Computed values

We ran r²SCAN+SOC on Co₁₃Rh₃ in P6̄m2, no. 187 and found that its spin magnetisation is 1.72 T.

We ran r²SCAN on a neutral oxygen-site vacancy in BaLa₄Ti₄O₁₅ in P3c1, no. 158 (O-rich chemical potentials) and found that its defect formation energy is 5.9 eV.

When tetraphosphorus pentasulfide in P2₁, no. 4 is calculated with r²SCAN+rVV10 shifted to the HSE06 gap, the refractive index at long wavelengths is 2.41, the electronic permittivity is 5.79, the refractive index at 589 nm is 2.54, the birefringence at long wavelengths is 0.239, the birefringence at 589 nm is 0.279 and the Abbe number is 14.

When Fr₆Cl₅ in C2/m, no. 12 is calculated with r²SCAN+rVV10, the electrons outside the atoms per formula unit is 0.28.

We ran r²SCAN on CaBe₂N₂ in I4/mcm, no. 140 and found that its electron Frohlich coupling is 1.47, its electron polaron binding is 103 meV, its electron polaron mass is 0.70 m_e, its hole Frohlich coupling is 4.06, its hole polaron binding is 283 meV and its mean longitudinal polar phonon is 67 meV.

When V₂CSe₂ in P3̄m1, no. 164 is calculated with r²SCAN+rVV10, the states at the Fermi level is 0.21 per eV per atom.

We ran r²SCAN on Bi₂ScO₆ in P321, no. 150 and found that its plasma frequency is 1.88 eV, its rms Fermi velocity is 2.97 ×10⁵ m/s, its resistivity times mean free path is 46.4 ×10⁻¹⁶ Ω m², its lowest plasma frequency is 1.55 eV, its highest plasma frequency is 2.40 eV and its resistivity times mean free path along best axis is 29.6 ×10⁻¹⁶ Ω m².

When BaLa2O2 in I4/mmm (+3% biaxial strain in the (110) plane, other dimensions held) is calculated with r²SCAN, the energy relative to the unstrained cell is 11.84 meV/atom and the mean in-plane stress, positive in tension is 1.817 GPa.

We ran GGA-PBEsol on Y₂SnSe in R3̄m, no. 166 and found that its elastic Debye temperature is 236.4 K.

When c-boron nitride is calculated with r²SCAN, the lattice constant a is 3.613 Å, the density is 3.494 g/cm³, the mean distance to the nearest neighbour is 1.565 Å, the shortest distance from B to its first shell of neighbours is 1.565 Å and the longest distance from B to its first shell of neighbours is 1.565 Å. As measured, it has a = 3.616 Å (zincblende, X-ray powder diffraction) and a density of 3.48 g/cm³ (cubic, theoretical full density).

When YFe₂Si₂ in I4/mmm, no. 139 is calculated with PET-OMAD-S (machine-learned potential), the volume is 14 Å³ per atom.

When ordered Mg₀.₂Cd₀.₈S in R3m, no. 160 is calculated with r²SCAN, the refractive indices for light polarised (across c) is 2.258 and the refractive indices for light polarised (along c) is 2.245.

When Ge3Se2S in C2/m is calculated with HSE06+SOC, the undoped conductivity over relaxation time (300 K) is 0.040 ×10¹⁸ per Ω m s, the undoped conductivity over relaxation time (600 K) is 0.72 ×10¹⁸ per Ω m s and the undoped conductivity over relaxation time (900 K) is 2.6 ×10¹⁸ per Ω m s.

When Hf₂GaN in P6₃/mmc, no. 194 is calculated with r²SCAN, the electron phonon coupling lambda is 0.39, the three lowest branches share of lambda is 28 %, the superconducting temperature is 0.29 K, the superconducting temperature anisotropic is 0.42 K, the superconducting temperature by McMillan's formula is 0.32 K and the superconducting temperature by Allen and Dynes formula is 0.33 K.

When CsAlP2Se2S5 in C2 is calculated with r²SCAN+rVV10, the energy above hull is 6 meV/atom, the cohesive energy is 3.66 eV/atom and the density is 3.14 g/cm³.

When Ag vacancy in Ag2SnTeS2 in Imm2 (in the growth that favours it most) is calculated with r²SCAN+rVV10 with HSE06 band edges, the formation energy with Fermi level at valence band top (charge 0) is 0.98 eV and the formation energy with Fermi level at valence band top (charge -1) is 1.01 eV.

We ran r²SCAN on Sc₂MgPd₄Al (101) in P4/mmm, no. 123 (outermost layer a half layer of Pd, subsurface MgAl, 2 Pd and 2 Sc) and found that its work function is 4.0 eV.

We ran r²SCAN on Sr₂Ta₅O₉ in P4/mmm, no. 123 and found that its nearest neighbours (Ta–O) is 1.94 Å and its nearest neighbours (Sr–O) is 2.74 Å.

We ran GW (G0W0@r²SCAN) on CdGaAsS in R3m, no. 160 and found that its calculated band gap is 1.5 eV.

We ran LDA on CoGa₂Se₄ in I4̄2m, no. 121 and found that its net moment is 0.0 μB per atom.

We ran r²SCAN on Na₂CeMnSe₄ in P2/m, no. 10 and found that its field gradient Vzz (Mn) is -0.77 ×10²¹ V/m², its field gradient's asymmetry (Mn) is 0.69, its quadrupole coupling size (Mn) is 6.17 MHz and its highest NQR line (Mn) is 1.72 MHz.

When TaWB in P3m1, no. 156 is calculated with r²SCAN, the density is 15.22 g/cm³, the cohesive energy is 7.71 eV/atom and the states at Fermi level is 0.23 per eV per atom.

We ran r²SCAN on Mg2Pt2ZnSi in Ibam and found that its daylight through a 10 nm film is 26 %, its width of hyperbolic range is 0.00 eV and its mean interband ε2 from 800 to 2500 nm is 44.

We ran r²SCAN on Y2Ir2Ge in C2/c and found that its colour CIELAB (L*) is 72, its colour CIELAB (a*) is 2, its colour CIELAB (b*) is 2 and its colour CIELAB (C*) is 3.

When MgW2O6 in Pmn21 is calculated with r²SCAN+U shifted to the HSE06 gap, the calculated onset above band gap is 0.37 eV, the direct absorption at 589 nm is 16 per μm and the efficiency of an ideal solar cell 0.5 μm thick by direct absorption is 8.7 %.

When B8 magnesium telluride is calculated with GW (G0W0@r²SCAN), the calculated smallest direct gap is 3.287 eV. Measurements on MgTe (F-43m) find a band gap of 3.6 eV.

We ran r²SCAN on LiAmSe₂ in R3̄m, no. 166 and found that its electrons per atom (filled shells, Am 6d) is 2.0, its electrons per atom (filled shells, Am 5f) is 6.5, its band centre from the Fermi level (filled shells, Am 5f) is -0.73 eV, its electrons per atom (filled shells, Se 4p) is 4.6 and its band centre from the Fermi level (filled shells, Se 4p) is -2.35 eV.

When gallium antimonide (110) (F4̄3m) grown on bismuth tetratitanate (201) (C2/c) is calculated with r²SCAN+rVV10, the work of separation is 0.50 J/m² and the shortest distance across is 1.87 Å.

We ran PBE0 on dithallium tritelluride in Cc, no. 9 (structure relaxed with r2SCAN+rVV10) and found that its calculated band gap is 1.3 eV. As measured, Tl2Te3 (C2/c) has a band gap of 0.7 eV (single crystal, conductivity and Hall effect).

We ran r²SCAN on a silver-for-copper substitution (site 1 of 4) in Cu₉Sn₂Sb in C2/m, no. 12 (1 in every 36 substituted) and found that its substitution energy is 0.3 eV.

When Ba₂ZrWO₆ in Fm3̄m, no. 225 is calculated with r²SCAN, the density is 7.62 g/cm³, the energy above competing phases is 80 meV/atom, the cohesive energy is 6.56 eV/atom and the states at Fermi level is 0.23 per eV per atom.

We ran r²SCAN on PdV₃S₆ in P1̄, no. 2 (remark: metallic, and in good metals electrons carry most of the heat) and found that its bulk over shear modulus is 1.91, its longitudinal sound speed is 5.07 km/s, its transverse sound speed is 2.81 km/s, its mean sound speed is 3.13 km/s, its Debye temperature is 361 K and its minimum lattice thermal conductivity is 0.89 W/(m K).